First-principles data

* CaReO4 (Pbcn): HSE06 hybrid DFT computed band gap 1.56 eV
* CdCe6Si2S14 (P3): HSE06 hybrid DFT computed band gap 2.69 eV
* SiI3 (R-3): HSE06 hybrid DFT computed band gap 3.88 eV
* C14H8Se2 (P21/c): HSE06 hybrid DFT computed band gap 3.10 eV
* AgRu7 (P4/mmm), on the lattice of AgCu7: HSE12 computed band gap 0.00 eV
* Ir5Sc2B2P (P4/mbm): r2SCAN meta-GGA computed band gap 0.00 eV
* L10 PdMn, +2% [001] uniaxial strain: DFT-LDA computed band gap 0.00 eV
* C10H8O4 (C2/c): HSE06 hybrid DFT computed band gap 5.63 eV
* Sn4Ge4SeSTe6 (Pm): HSE06 hybrid DFT computed band gap 0.58 eV
* Mg5ZnO6 (magnesium zinc oxide) (P-3m1): revM11 computed band gap 11.49 eV
* hexagonal molybdenum disilicide, [0001] axis strained by +3%, remaining dimensions unchanged: r2SCAN meta-GGA computed band gap 0.24 eV
* Sc2Si3Ge (R-3m), on the lattice of Sc2Al3Ge: r²SCAN+SOC computed band gap 0.00 eV
* mercury sulfide (HgS) (Fddd): HSE06 hybrid DFT computed band gap 1.25 eV [measured: HgS (P3121): band gap = 2.1 eV (red form)]
* Cd2SiTe4 (I-42m): HSE06 hybrid DFT computed band gap 2.35 eV
* PuKGe2Br8 (P-1): r²SCAN+rVV10 computed band gap 1.05 eV
* AlGa3P2Sb2 (R3m), +2.4% [11-20] uniaxial strain: r²SCAN+rVV10 computed band gap 0.00 eV
* Na3SbO4 (P2/c): DD-r²SCANH with spin-orbit coupling computed band gap 6.01 eV
* C10H16Ag2Br4N4 (P21/c): HSE06 hybrid DFT computed band gap 4.16 eV
* Cs2PbN2O6Cl2 (I41/amd): HSE06 hybrid DFT computed band gap 3.84 eV
* Y4MgPdZn2 intermetallic (R-3m): r2SCAN meta-GGA computed band gap 0.00 eV
* SiCl4 (I-43m): QSGW computed band gap 10.03 eV
* LaAlGa2O6 (lanthanum aluminum gallium oxide) (R-3): r2SCAN meta-GGA computed band gap 4.36 eV
* GaSnO2 (gallium tin oxide) (R-3m): r2SCAN meta-GGA computed band gap 0.00 eV
* tetragonal BiCoO3 (P4mm): r²SCAN+U computed band gap 2.12 eV [measured: band gap = 1.7 eV (tetragonal perovskite, powder, soft X-ray emission and absorption)]